r2SCAN predicts that the (Y$_{\mathrm{Hf}}$ + Y$_{\mathrm{Zr}}$) complex in ordered Hf$_{0.5}$Zr$_{0.5}$O$_{2}$ (Pc) (ordered alloy) has a metastable acceptor ionization energy (0/−1) of -0.01 eV and a metastable (−1/−2) double acceptor level above the valence band of 0.13 eV. r2SCAN gives Rh$_{3}$BiH (Pm$\bar{3}$m) a spectral reflectance R(λ) at 450 nm of 67 %, a spectral reflectance R(λ) at 550 nm of 73 %, a spectral reflectance R(λ) at 633 nm of 68 % and a spectral reflectance R(λ) at 650 nm of 67 %. r²SCAN+rVV10 gives amorphous Si73B27 oxynitride with 49% N (remark: a learned potential made the glass) a density (d) of 2.403 g/cm^3, a Young's modulus E of 110 GPa, an average number of nearest neighbors per cation of 3.65, a mean bond length of 1.630 Å and an energy of formation ΔE$_{f}$ of -1.84 eV atom⁻¹. r2SCAN gives Mg$_{3}$Ga$_{11}$ (Immm) an absorption cross section per particle volume (C$_{abs}$/V) for a small sphere immersed in water, 400 to 700 nm of 5.1 μm²/μm³ and an absorption cross section per particle volume (C$_{abs}$/V) for a small sphere immersed in water, 700 to 1350 nm of 2.0 μm²/μm³. SevenNet-l3i5 (machine-learned potential) gives BaZnBO3F (P-6) a ΔE$_{f}$ of -2.6 eV atom⁻¹. r2SCAN predicts that SrAg$_{3}$Ge$_{2}$ (C2/m) has a plasma frequency of 3.95 eV, an rms electron group velocity at E$_{F}$ of 5.13 ×10⁵ m/s, an interconnect figure of merit ρλ of 17.5 ×10⁻¹⁶ Ω m², a lowest free-carrier plasma energy of 3.10 eV, a maximum Drude plasma frequency of 4.74 eV and a ρλ product along the best axis of 12.5 ×10⁻¹⁶ Ω m². MACE-MPA-0 (machine-learned potential) gives RbLuO$_{2}$ (P6$_{3}$/mmc) (remark: without LO-TO splitting) a highest optical phonon frequency at Γ of 532 1/cm. r²SCAN+rVV10 gives BaGdCuSe$_{3}$ (Cmcm) an abs(C$_{Q}$) for Gd of 75.6 MHz, a highest zero-field quadrupole resonance frequency of the Gd nuclei of 39.2 MHz, an electric field gradient (EFG) V$_{zz}$ at copper nuclei of -1.10 ×10²¹ V/m², a Cu quadrupolar asymmetry parameter η$_{Q}$ of 0.57, an abs(C$_{Q}$) for Cu of 5.85 MHz and a highest zero-field quadrupole resonance frequency of the Cu nuclei of 3.08 MHz. r2SCAN gives Sc$_{6}$Ge$_{2}$AsTe$_{3}$ (C2/m) a plasma frequency of 2.88 eV, an rms electron group velocity at E$_{F}$ of 5.56 ×10⁵ m/s, an interconnect figure of merit ρλ of 33.6 ×10⁻¹⁶ Ω m², a lowest free-carrier plasma energy of 2.49 eV, a maximum Drude plasma frequency of 3.13 eV and a ρλ product along the best axis of 29.0 ×10⁻¹⁶ Ω m². r²SCAN + SOC predicts that HT-TiPtGe (Pnma) (remark: The undoped crystal's own electrons and holes change the coefficient by 10 μV/K or more up to 10²⁰ per cm³ at 300 K, up to 10²¹ at 600 K and up to 10²¹ at 900 K, and the second set's often at heavier doping and lower temperature too. Those values hang on the overlap, and on giving electrons and holes the same relaxation time. HSE06 gives these bands no gap) has a thermopower of the undoped material at 300 K assuming DOS-proportional scattering of -26 uV/K, a thermopower of the undoped material at 600 K assuming DOS-proportional scattering of -29 uV/K and a thermopower of the undoped material at 900 K assuming DOS-proportional scattering of -20 uV/K. HSE06 + SOC gives Nowotny–Juza LiMgAs a relaxation-time-normalized electrical conductivity of the undoped crystal at 900 K of 0.00010 ×10¹⁸ per Ω m s. r2SCAN gives Y4BiO4Te (P4/mmm) a polarization contrast in reflectance at 633 nm of 16 points, an imaginary part of the interband dielectric function averaged over 800–2500 nm of 0.8, a volume-normalized absorption cross-section of a small spherical particle in water, averaged over λ = 700–1350 nm of 21.0 μm² per μm³ and a volume-normalized absorption cross-section of a small spherical particle in water, averaged over λ = 400–700 nm of 1.7 μm² per μm³. r2SCAN gives Ba(SCN)Cl (P2$_{1}$/m) a 5p orbital population per Ba atom (occupied states) of 6.0, an occupied Ba 5p band centre relative to the VBM of -11.34 eV, a 2p orbital population per C atom (occupied states) of 2.1, an occupied C 2p band centre relative to the VBM of -3.91 eV, a 2p orbital population per N atom (occupied states) of 3.8 and an occupied N 2p band centre relative to the VBM of -3.17 eV. r2SCAN gives Y2AgBiO6 (R3) a largest squared electromechanical coupling factor for thickness-shear vibration of 3.0 %, a maximum e$_{31}$,f of a clamped film of 0.61 C/m² and a maximum piezoelectric energy-harvesting figure of merit (FOM) of 2.9 GPa. HSE06 predicts that Zn on Sn's site in rutile SnO2 (P42/mnm) has a zero-phonon line for electron capture in charge state -1 of 1.72 eV, a lattice relaxation energy for electron capture by the -1 charge state of 0.61 eV, a mean phonon energy ħω for electron capture at q = -1 of 66 meV, a lower bound on the Huang–Rhys factor S for electron capture in charge state -1 of 9.3, a classical electron capture barrier ΔE$_{b}$ (initial charge -1) of 0.50 eV and an emission peak energy for radiative electron capture in charge state -1 of 1.11 eV. r²SCAN+rVV10 predicts that RuCoAl (Cmcm) (-1.6% biaxial strain in the (001) plane) has an electronic density of states near the Fermi level (within about 0.2 eV) of 0.680 states/eV per atom, a spin polarization ratio near the Fermi energy of -44.98 %, a largest local magnetic moment (spin contribution) of 2.045 μB, a total energy per atom referenced to zero strain of 8.473 meV per atom and a mean biaxial stress (tension positive) of -6.499 GPa. PBEsol gives Li3As (Pm-3n) a mean atomic volume of 14 Å^3/atom. When Li3As (P63/mmc) is measured, the volume is 16.27 Å³/atom (diffraction). r2SCAN predicts that Ti3Al (Pm-3m) (on the lattice of Ti3In) has an average nearest-neighbor distance of 2.937 Å and an average distance from the Al site to its 12 nearest neighbors of 2.937 Å. PET-OMat-S (machine-learned potential) predicts that SnB2TiS6 (R-3) (-0.5% biaxial strain in the (0001) plane) has a total energy per atom referenced to zero strain of 0.317 meV per atom and a mean biaxial stress (tension positive) of -0.468 GPa. r2SCAN predicts that Cd$_{2}$ScSbO$_{6}$ (R3) has a d$_{NN}$(Sb–O) of 1.98 Å, a d$_{NN}$(Sc–O) of 2.08 Å and a d$_{NN}$(Cd–O) of 2.21 Å. r²SCAN+rVV10 gives LiCa$_{2}$IBr$_{2}$ClF (P$\bar{1}$) a mean atomic volume of 30 Å^3/atom. r2SCAN predicts that Y$_{4}$ZnGa$_{3}$ (Pmm2) has a 4p orbital population per Ga atom (occupied states) of 2.6 and an occupied Ga 4p band centre relative to E$_{F}$ of -1.72 eV. r²SCAN+U predicts that Tl$_{3}$PuF$_{7}$ (Cm) has a ΔE$_{hull}$ of 9 meV per atom and a theoretical density of 7.41 g/cm^3. r2SCAN gives Ba2Ag3Ge (Pmm2) an interband contribution to ε$_{2}$ at 3 eV of 5.7 and an interband contribution to ε$_{2}$ at 5 eV of 4.3. r²SCAN shifted to the HSE06 gap gives Cs$_{4}$P$_{2}$Se$_{6}$·4H$_{2}$O (Pnnm) a theoretical absorption edge offset above E$_{g}$ of 0.56 eV, a direct optical absorption onset E$_{onset}$ at 10 μm⁻¹ of 3.76 eV, a direct-transition absorption coefficient α(589 nm) of 0.00 per μm and a η$_{max}$ of an ideal 0.5 μm thick solar cell (direct transitions only) of 3.2 %. HSE06 + SOC predicts that WTe$_{2}$ (P$\bar{6}$m2) has an intrinsic carrier concentration n$_{i}$ at T = 600 K of 7.1e+15 per cm³ and an intrinsic carrier concentration n$_{i}$ at T = 900 K of 3.5e+17 per cm³. r2SCAN predicts that LaNiCuP$_{2}$ (I$\bar{4}$m2) has an abs(C$_{Q}$) for Ni of 5.23 MHz, a highest zero-field quadrupole resonance frequency of the Ni nuclei of 2.61 MHz, an electric field gradient (EFG) V$_{zz}$ at copper nuclei of 0.99 ×10²¹ V/m², a Cu quadrupolar asymmetry parameter η$_{Q}$ of 0.00, an abs(C$_{Q}$) for Cu of 5.28 MHz and a highest zero-field quadrupole resonance frequency of the Cu nuclei of 2.64 MHz. r2SCAN gives Sr$_{6}$Bi$_{2}$Ga$_{12}$O$_{27}$ (R3) a B$_{0}$ of 82 GPa. HSE06 predicts that AgLaYAl (F$\bar{4}$3m) has a lowest ω$_{opt}$(Γ) (< 0 if imaginary) of 67.80 1/cm. r²SCAN + SOC gives LiAgPb$_{2}$F$_{6}$ (R$\bar{3}$) a SOC-induced valence-band spin splitting of 0.00 meV, a coefficient α of the SOC-induced valence-band spin splitting of 0.00 eV Å, a spin-orbit-induced spin splitting in the conduction band of 0.00 meV and a spin-splitting parameter α of the conduction band of 0.00 eV Å. r2SCAN gives BiRuTe (P21/c) (at 600 K) an upper cut-off frequency enclosing 50% of the integrated spectral thermal conductivity κ(ω) of 47 1/cm and an upper cut-off frequency enclosing 90% of the integrated spectral thermal conductivity κ(ω) of 92 1/cm. r2SCAN predicts that Ca$_{3}$Ag$_{3}$Sb$_{2}$As (P$\bar{6}$2m) has a spectral reflectance R(λ) at 450 nm of 48 %, a spectral reflectance R(λ) at 550 nm of 46 %, a spectral reflectance R(λ) at 633 nm of 40 % and a spectral reflectance R(λ) at 650 nm of 40 %.